Computed values

crystal & symmetry & system & theory & result & measured \\
\hline
chalcopyrite ZnSiAs2 & I-42d & temperature: 300 & PET-OMat, anharmonic (SCPH), at 300 K, on a structure that the potential relaxed and DFT didn't & volume at 300 K from SCPH with a machine-learned potential 22.42 Å³/atom; vibrational entropy at 300 K by SCPH in a learned potential 124.0 J/(mol K) & standard entropy 129 J/(mol K) (298 K, integrated from measured Cp, low-temperature calorimetry) \\
LiBeP & P4/nmm, no. 129 & - & PET-OMAD-S (machine-learned potential) & wavenumber of the lowest-lying optical phonon at the Brillouin zone centre (negative if imaginary) 203.0 cm⁻¹; orientation-averaged linear thermal expansion coefficient α_L(300 K) 20.58 ×10⁻⁶ K⁻¹; linear thermal expansion coefficient perpendicular to the c axis at 300 K 18.08 ×10⁻⁶ K⁻¹; linear thermal expansion coefficient parallel to the c axis at 300 K 25.58 ×10⁻⁶ K⁻¹; macroscopic Grüneisen parameter at 300 K 1.405; C_p(300 K) 61.23 J/(mol K) & - \\
MgGeO3 ilmenite & - & at a pressure of 12 GPa & GGA-PBEsol & wavenumber of the lowest-lying optical phonon at the Brillouin zone centre (negative if imaginary) 210.4 cm⁻¹; orientation-averaged linear thermal expansion coefficient α_L(300 K) 5.251 ×10⁻⁶ K⁻¹; macroscopic Grüneisen parameter at 300 K 1.170; C_p(300 K) 85.80 J/(mol K); entropy S at T = 298.15 K 64.80 J/(mol K) & MgGeO3 (R-3) at ambient pressure: linear thermal expansion coefficient 7.77 10⁻⁶/K (333 K, X-ray powder diffraction); MgGeO3 (phase not stated) at ambient pressure: standard entropy 70.5 J/(mol K) (298 K) \\
ThSe & Fm-3m, no. 225 & at: X & PBEsol, harmonic, at constant volume & constant-volume heat capacity at 298 K (PBEsol, harmonic approximation) 47.8 J/(mol K) & - \\